First-principles data

With r²SCAN, we obtain for MgGeO3 ilmenite (-3% uniaxial strain along [0001], other dimensions held) (remark: without LO-TO splitting) a highest zone-center phonon frequency of 742 cm⁻¹. When unstrained MgGeO3 (R-3) is measured, the highest zone-centre phonon is 719 cm⁻¹ (powder, 293 K, Raman spectroscopy).
With PET-OMat-S (machine-learned potential), we obtain for AlMo2C MAX phase (remark: without LO-TO splitting) a highest zone-center phonon frequency of 585 cm⁻¹.
With SevenNet-l3i5 (machine-learned potential), we obtain for MnCo2Se4 (space group C2/m) (remark: without LO-TO splitting) a highest zone-center phonon frequency of 265 cm⁻¹.
With r²SCAN, we obtain for ZnK2H4 (space group Pnma, no. 62) (remark: without LO-TO splitting) a highest zone-center phonon frequency of 1590 cm⁻¹.
With HSE06+D3, we obtain for Xe (space group P6_3/mmc, no. 194) (at 3 GPa) (remark: without LO-TO splitting) a highest zone-center phonon frequency of 80 cm⁻¹.
Calculations on Pd3Au4 (space group I4/mmm, no. 139) with r²SCAN (remark: without LO-TO splitting) yield a highest zone-center phonon frequency of 189 cm⁻¹.
With PET-OMAD-S (machine-learned potential), we obtain for Cu2MgTe2 (space group R-3m, no. 166) (remark: without LO-TO splitting) a highest zone-center phonon frequency of 275 cm⁻¹.
With HSE, we obtain for LuAl(BO3)2 (space group R-3) (remark: without LO-TO splitting) a highest zone-center phonon frequency of 1282 cm⁻¹.
With GGA-PBEsol, we obtain for Ti5Ag3 (space group P-4m2) (remark: without LO-TO splitting) a highest zone-center phonon frequency of 272 cm⁻¹.
With r2SCAN+rVV10, we obtain for SnZrF6 (space group P2/c, no. 13) (remark: without LO-TO splitting) a highest zone-center phonon frequency of 556 cm⁻¹.
With r²SCAN, we obtain for CuKC2 (space group P4_2/mmc, no. 131) (remark: without LO-TO splitting) a highest zone-center phonon frequency of 2004 cm⁻¹. In the lab, it shows a highest zone-centre phonon of 1959 cm⁻¹ (powder, Raman).
With r²SCAN, we obtain for aragonite CaCO3 (space group Pnma) (remark: without LO-TO splitting) a highest zone-center phonon frequency of 1590 cm⁻¹. Experiment gives it a highest zone-centre phonon of 1575 cm⁻¹ (298 K, Raman spectroscopy).